SrAg₃Ga₃ (R3̄m, #166); DFT (r2SCAN); ρλ along the worst axis: 25.7 ×10⁻¹⁶ Ω m²
ordered TbGe₀.₂₅Si₀.₇₅ (Pmm2, #25); r2SCAN, with independent particles; k (film, λ = 365 nm): 2.44; Re(ñ) of the film at 365 nm: 2.96
Na₂SrTa₂O₇ (I4/mmm, #139); hybrid DFT (HSE06); calculated E_gap: 3.61 eV
gamma''-NbNi3 (I4/mmm); WC; density of states within about 0.2 eV of the Fermi energy: 0.414 states/eV per atom; mean Fermi speed: 4.055 10⁵ m/s
CaF (P4/nmm, #129); r2SCAN+rVV10 (remark: metallic, and in good metals electrons carry most of the heat); B/G ratio: 1.88; longitudinal sound velocity vL: 5.57 km/s; transverse speed of sound: 3.11 km/s; average sound velocity: 3.46 km/s; TD: 371 K; κ_min: 0.85 W/m·K
Cs₄AsH (C2/c, #15); DFT (r2SCAN); clamped-ion permittivity ε∞ computed with the r2SCAN functional: 6.19
Y₂ScRhGa₃Si₂ (Amm2, #38); DFT (r2SCAN); λ at the reflectance dip: 550 nm; dip reflectivity R_dip: 47 %
Sr2ZnSbP (Cmc21); r2SCAN + spin-orbit coupling (remark: The undoped crystal's own electrons and holes change the coefficient by 10 μV/K or more up to 10¹⁸ per cm³ at 600 K and up to 10¹⁹ at 900 K, and the second set's often at heavier doping and lower temperature too. Those values hang on the gap, and on giving electrons and holes the same relaxation time. r2SCAN usually makes a gap too narrow. HSE06 gives these bands a gap of 0.62 eV); undoped electrical conductivity over relaxation time at room temperature: 0.0020 ×10¹⁸ per Ω m s; undoped electrical conductivity over relaxation time at 600 K: 0.15 ×10¹⁸ per Ω m s; undoped electrical conductivity over relaxation time at 900 K: 0.78 ×10¹⁸ per Ω m s
Ba2CePtO6 (Fm-3m); hybrid DFT (HSE06); highest Γ-point phonon frequency without LO–TO splitting (HSE06): 761 cm-1; band strength A of the most intense infrared absorption with the HSE06 hybrid functional: 8449 km/mol per formula unit; ΣI_IR/V (all modes, HSE06): 77.36 km/mol per Å³; strongest IR line intensity normalized to the sum of all IR intensities, calculated with HSE06: 74 %; position of the strongest IR peak (HSE06): 544 cm-1
hexagonal NiSb(0001) grown on hexagonal Pt₂Si₃(0001); r2SCAN+rVV10; work of separation W_sep: 3.70 J m-2; shortest interatomic distance across the interface: 2.49 Å; work function of the film minus that of the substrate: 0.36 eV
hexagonal WC (P6̄m2, #187), evaluated at temperature T = 300 K; DFT (r2SCAN); heat-carrier mean free path (median): 530 nm; median group speed of heat-conducting phonon modes: 3.3 km/s; median phonon scattering time for heat-carrying modes: 110 ps
Co₂GeTe₅ (P2/m, #10); r2SCAN+rVV10 (remark: the magnetic order is undecided); net magnetization: 0.08 μ_B/atom
KCeO₂ (R3̄m, #166); r2SCAN+U shifted to the HSE06 gap; calculated absorption onset energy minus bandgap: 0.09 eV; energy at which direct absorption first reaches 10 per micrometre: 6.16 eV; 589 nm absorption coefficient due to k-conserving transitions: 0.00 per μm; ideal solar conversion efficiency of a 0.5 micron thick PV cell without phonon-assisted absorption: 6.4 %
LiPu₃Cl₈ (R3̄m, #166); r2SCAN+rVV10; modulus of the Pu atomic spin moment with SO coupling: 5.13 μ_B; net spin moment μS from a spin-orbit calculation: 16.60 μB per formula unit
CuZn(OH)₃Cl (P2₁/m, #11), evaluated at temperature T = 300 K; r2SCAN+rVV10; size of cubic forces relative to harmonic forces in per cent for classical thermal motion: 19
Ag₁₅Nb₂V₃S₂₀ (P4̄2m, #111); hybrid DFT (HSE06); calculated band gap with SOC: 1.75 eV
KZrSe₂F (P2₁/m, #11); r2SCAN+rVV10; average Bader charge of K: 0.85 e; average Bader charge of Zr: 2.23 e; average Bader charge of Se: -1.15 e; average Bader charge of F: -0.78 e
TiOBr (Pmmn); BLYP (remark: it relaxed far from the starting structure); calculated E_gap: 0.00 eV [experimental value: optical gap = 2.0 eV (roughly, between 4 and 300 K, by optical transmittance, on a single crystal)]
NbB2 (I41/amd); DFT (r2SCAN) (remark: metallic, and in good metals electrons carry most of the heat); electronic thermal conductivity κe at room temperature estimated using the Wiedemann-Franz law: 78 W/m·K; B/G ratio: 1.42; longitudinal sound velocity vL: 9.20 km/s; transverse speed of sound: 5.55 km/s; average sound velocity: 6.13 km/s; TD: 871 K; κ_min: 2.6 W/m·K [experimental value: NbB2 (P6/mmm): Debye temperature = 846 K (polycrystal, calorimetric, low-temperature specific heat)]
bytízite (Cu₃SbSe₃); DFT (r2SCAN); lattice parameter a: 8.017 Å; b-axis length: 10.604 Å; lattice parameter c: 6.829 Å [experimental value: a = 7.981, b = 10.604, c = 6.834 Å (powder, X-ray diffraction, on the paper's own axes)]
HoBi2O4Br (P4/mmm); DFT (r2SCAN); modulus of rigidity (G): 42.8 GPa; modulus of elasticity in tension: 108 GPa; Poisson's ratio (μ): 0.26; theoretical density: 8.73 g/cm³; hydrostatic bulk modulus: 67.6 GPa; universal anisotropy index (5G_V/GR + KV/KR − 6): 1.5
Ca₃Fe₂B₄C₄P₂ (Ccce, #68); DFT (r2SCAN); highest magnetic moment on any atom: 2.38 μ_B; magnetization: 0.00 T; absolute spin polarisation at the Fermi level: 0.00 %; energy change from FM to the most stable non-FM ordering: -202.3 meV per magnetic atom
Rb8I3BrCl4 (R-3m); r2SCAN+rVV10; atomic volume: 40.5 Å3/atom
Mg3SSe2 (Immm), (100) surface, 9.5 Å film; EV93; surface EA: 3.22 eV